Calculated properties

PBEsol predicts that CaAl6 (Pm-3m) has a volume of 32.7 Å3/atom.
vdW-DF-cx predicts that La2Se2S (#164) (remark: doubtful: it relaxed to a cell whose proportions differ from the given one's by over 8%) has a volume of 27.8 Å3/atom.
r2SCAN predicts that LiLuO2 (#141) has a volume of 11.9 Å3/atom.
Experiment gives WP2 (C2/m) a volume of 14.60 Å³/atom (diffraction). r2SCAN gives WP2 (C2/m) a volume of 14.7 Å3/atom.
Measurements on CdCrO4 (Cmcm) find a volume of 14.29 Å³/atom (diffraction). r2SCAN+rVV10 predicts that CdCrO4 (Pmn21) has a volume of 13.1 Å3/atom.
PBEsol predicts that Li2Cd2Sn (#127) has a volume of 19.7 Å3/atom.
r2SCAN gives MnCo2Zn2 (P41212) a volume of 12.6 Å3/atom.
When Rb2NaBiF6 (Fm-3m) is measured, the volume is 18.24 Å³/atom (diffraction). r2SCAN+rVV10 predicts that elpasolite Rb2NaBiF6 has a volume of 17.7 Å3/atom.
r2SCAN predicts that TiIrAl2 (#119) has a volume of 14.7 Å3/atom.
PBEsol gives MgBeZn2S4 (#160) (+1.2% uniaxial strain along [1-100]) a volume of 18.8 Å3/atom.
LDA predicts that delta-Al3Ni2 (at 2 GPa) has a volume of 12.9 Å3/atom.
r2SCAN predicts that Lu2Co3Si (#194) (no spin) has a volume of 14.2 Å3/atom.
r2SCAN predicts that ZrMnRh2 (#225) (no spin) has a volume of 15.1 Å3/atom.
When Na2Te (Fm-3m) is measured, the volume is 32.42 Å³/atom (diffraction). PBE predicts that Na2Te (Fm-3m) has a volume of 33.0 Å3/atom.
WC gives zinc-blende AlP (#216) (-1.6% biaxial strain in the (110) plane) a volume of 20.1 Å3/atom.
LAK predicts that RbP (P212121) has a volume of 31.1 Å3/atom.